First-principles data

orthorhombic CoIr$_6$Ru$_5$(001) surface (space group Immm) (5.7 Å film) was studied in PBEsol+DMFT, where its electronic heat capacity coefficient γ equals 71.08 mJ/(mol K²).

Within PBEsol+DMFT, rhombohedral Pt$_3$Ru$_2$ (space group R$\bar{3}$m) (+0.8% biaxial strain in the (0001) plane) is found to have an electronic heat capacity coefficient γ of 13.945 mJ/(mol K²).

hexagonal SnTi$_4$C$_2$Se (space group P$\bar{6}$m2) was studied in PBEsol+DMFT, where its electronic heat capacity coefficient γ equals 9.344 mJ/(mol K²).

Within PBEsol+DMFT, tetragonal Nb$_2$TiCN$_2$ (space group I4/mmm) is found to have an electronic heat capacity coefficient γ of 5.556 mJ/(mol K²).

tetragonal Ru$_2$MoZr$_3$ (space group P4/mmm) was studied in PBEsol+DMFT, where its electronic heat capacity coefficient γ equals 12.054 mJ/(mol K²).

Within PBEsol+DMFT, tetragonal W$_4$Nb (space group I4/m) is found to have an electronic heat capacity coefficient γ of 4.590 mJ/(mol K²).

ZrRuFeSn (space group F-43m) was studied in PBEsol+DMFT, where its electronic heat capacity coefficient γ equals 0.892 mJ/(mol K²).

orthorhombic CuSrO$_2$ (space group Cmmm) was studied in PBEsol+DMFT, where its electronic heat capacity coefficient γ equals 2.772 mJ/(mol K²).

hexagonal SnFe$_3$ (space group P6$_3$/mmc) was studied in PBEsol+DMFT, where its electronic heat capacity coefficient γ equals 143.00 mJ/(mol K²).

Within PBEsol+DMFT, Mn2C (space group Pnnm) (+1.6% uniaxial strain along [010], other dimensions held) is found to have an electronic heat capacity coefficient γ of 25.521 mJ/(mol K²).

TaNiSi (space group F-43m) was studied in PBEsol+DMFT, where its electronic heat capacity coefficient γ equals 5.133 mJ/(mol K²).

Within PBEsol+DMFT, tetragonal Al$_3$Cr$_8$C (space group P422) is found to have an electronic heat capacity coefficient γ of 33.78 mJ/(mol K²).

Within PBEsol+DMFT, orthorhombic Ni$_2$Co$_5$Rh(100) surface (space group Pmmn) (4.0 Å film) is found to have an electronic heat capacity coefficient γ of 183.92 mJ/(mol K²).

Within PBEsol+DMFT, trigonal ordered W$_{0.25}$Mo$_{0.75}$SSe$_{0.5}$Te$_{0.5}$ (space group P3m1) is found to have an electronic heat capacity coefficient γ of 0.288 mJ/(mol K²).

As measured, NbN (phase not stated) has a Sommerfeld coefficient of 2.6 mJ/(mol K²) (low-temperature specific heat). Within PBEsol+DMFT, δ′-NbN (space group P6$_3$/mmc) is found to have an electronic heat capacity coefficient γ of 1.052 mJ/(mol K²).

Within PBEsol+DMFT, rhombohedral CoIr$_2$Zr$_4$ (space group R$\bar{3}$m) is found to have an electronic heat capacity coefficient γ of 23.611 mJ/(mol K²).

orthorhombic GaNiCo$_2$Y$_4$ (space group Pmm2) was studied in PBEsol+DMFT, where its electronic heat capacity coefficient γ equals 15.656 mJ/(mol K²).

rhombohedral ordered Hf$_{0.5}$Zr$_{0.25}$Ti$_{0.25}$N (space group R$\bar{3}$m) was studied in PBEsol+DMFT, where its electronic heat capacity coefficient γ equals 1.702 mJ/(mol K²).

Within PBEsol+DMFT, beta-V$_2$N is found to have an electronic heat capacity coefficient γ of 4.941 mJ/(mol K²).

Within PBEsol+DMFT, tetragonal IrPdLaGe$_2$ (space group I$\bar{4}$m2) is found to have an electronic heat capacity coefficient γ of 11.025 mJ/(mol K²).

Within PBEsol+DMFT, tetragonal Hg$_4$CoY$_5$ (space group P4/mmm) (at 1 GPa) is found to have an electronic heat capacity coefficient γ of 29.40 mJ/(mol K²).

Within PBEsol+DMFT, hexagonal AgCo$_7$ (space group P$\bar{6}$m2) (+2.4% uniaxial strain along [11-20], other dimensions held) is found to have an electronic heat capacity coefficient γ of 191.52 mJ/(mol K²).

Measurements on unstrained MnGe (P213) find a Sommerfeld coefficient of 16 mJ/(mol K²). cubic MnGe (space group P2$_1$3) (+1% biaxial strain in the (111) plane) was studied in PBEsol+DMFT, where its electronic heat capacity coefficient γ equals 21.70 mJ/(mol K²).

Within PBEsol+DMFT, cubic Zn$_2$NiCo(110) surface (space group Fm$\bar{3}$m) (8.0 Å film) is found to have an electronic heat capacity coefficient γ of 34.188 mJ/(mol K²).